Computed values

Na2TlAgF6 (R3) was studied in r2SCAN meta-GGA, where its electronic contribution to the dielectric constant from r2SCAN equals 2.62. Within r²SCAN, from the optical spectrum, HfZr₂B₄Cl₂ (P-3m1, #164) (wavelength: 633, thickness: 10) is found to have a plasma frequency ωp of the free electrons of 3.73 eV. Eu₃MgSi₂O₈ (P2₁/c, #14) was studied in r2SCAN meta-GGA, where its formation energy equals -3.20 eV/atom. Within AM05, alpha-MgH2 (P42/mnm) is found to have a calculated Eg (direct) of 4.386 eV. Within r2SCAN meta-GGA, PtCd₃ (P4/mmm, #123) is found to have a bandwidth of hyperbolic dispersion of 0.00 eV, a C* value in CIELAB colour space of 10, a CIE 1976 lightness (L*) of 88, an a* of -1, a yellowness (b*) of 10 and a minimum plasma frequency over polarization directions of 8.07 eV. beryllium telluride (F-43m, #216) (+3.6% (110) biaxial strain, out-of-plane dimension fixed) was studied in PBE+D4, where its energy relative to the unstrained structure equals 25.36 meV atom⁻¹ and its mean in-plane stress σ∥ (positive = tensile) equals 4.803 GPa. CaPoO₃ (R3c, #161) was studied in HSE06 hybrid DFT, where its formation energy equals -1.78 eV/atom. SrGaGe (P3m1, #156) was studied in DFT (PBEsol), where its D_calc equals 5.25 g cm⁻³ and its N(EF) equals 0.42 per eV per atom. rock-salt cesium fluoride (Fm-3m, #225) (-2% equibiaxial strain in (001)) was studied in PET-OMAD-S (machine-learned potential), where its volume per atom equals 25.6 Å3/atom. As measured, unstrained CsF (Fm-3m) has a volume of 27.11 Å³/atom (diffraction). A nanosheet of tungsten disulfide (P6₃/mmc, #194) (3 monolayers) was studied in PBE+D3(BJ), where its cleavage energy equals 0.58 J/m2. Within r²SCAN+U, KBaCoF6 (R-3m) is found to have a D_calc of 4.43 g cm⁻³ and a signed distance to the hull of all other phases (positive above) of 1 meV atom⁻¹. FeTe (Amm2) was studied in r²SCAN, from the Fermi surface, where its ⟨ωp⟩ equals 1.66 eV. Within PBE+D3(BJ), berndtite (tin disulfide) (P-3m1, #164) (+0.5% equibiaxial strain in (0001)) is found to have an effective mass of electrons of 0.39 m_e. AuSbSe (Pca2₁, #29) was studied in HSE06 hybrid DFT, where its calculated Eg^dir equals 0.64 eV. Within DFT (PBE), Ga(OH)F₂ (Pna2₁, #33) is found to have a D_calc of 3.87 g cm⁻³ and a cohesive energy of 4.06 eV/atom. PH2Cl2 (R3m) was studied in r²SCAN+D4, where its total magnetic moment per atom equals 0.00 μB per atom. Within DFT (PBEsol), GaAlPSb (Pmm2, #25) (remark: without LO-TO splitting) is found to have a highest optical phonon frequency at Γ of 398 cm^-1. Within r²SCAN, Al-doped 4H-SiC (10^17.7 cm⁻³) grown at 1400 °C with an anion share of 0.5 (remark: an upper limit) is found to have a compensating charge density (log10 of the value in cm⁻³) of 12. Within DFT (PBEsol), NaCl-type scandium arsenide is found to have an intrinsic resistivity at 300 K of 14.1 μΩ-cm. Experimentally, it has a resistivity of 219 μΩ cm (powder, 300 K, four-lead). rutile SnO2 (P42/mnm) (-3% biaxial strain in the (001) plane) was studied in DFT (PBEsol), where its bulk modulus B0 equals 231 GPa. As measured, unstrained SnO2 (P42/mnm) has a bulk modulus of 205 GPa. Within DFT (PBEsol), ScMnNi₂ (Fm-3m, #225) is found to have a phonon-limited resistivity along the most conductive direction at 300 K of 16.75 μΩ-cm, an average current spin polarisation with electron–phonon scattering alone of 0.0 %, a magnitude of the mean phonon-limited current spin polarization of 0.0 % and a max. current spin polarization P_max over all directions (e–ph scattering only) of 0.0 %. MgZnSSe (Pmm2, #25) (+2.4% (010) biaxial strain, out-of-plane dimension fixed) was studied in PET-OMat-S (machine-learned potential), where its energy relative to the unstrained structure equals 10.23 meV atom⁻¹ and its mean in-plane stress σ∥ (positive = tensile) equals 2.763 GPa. TbPtIn (P-62m) was studied in r2SCAN meta-GGA, where its formation energy equals -1.14 eV/atom. Within DFT (PBEsol), SrCAs2 (R-3m) (remark: without LO-TO splitting) is found to have a highest optical phonon frequency at Γ of 1099 cm^-1.